DFT results

RuAl [P63/mmc] / PET-OMAD-S (machine-learned potential) / elastic stiffness constant C44: 56.17 GPa / Voigt-Reuss-Hill Poisson ratio ν_VRH: 0.360 / longitudinal wave speed c_L in a polycrystal: 5.692 km s⁻¹ / transverse wave speed c_T in a polycrystalline solid: 2.660 km s⁻¹ / Debye temperature Θ_D from the average sound velocity: 372.1 K; vs expt.: RuAl (Pm-3m): Poisson's ratio 0.28 (polycrystal, experimental column of Table 8)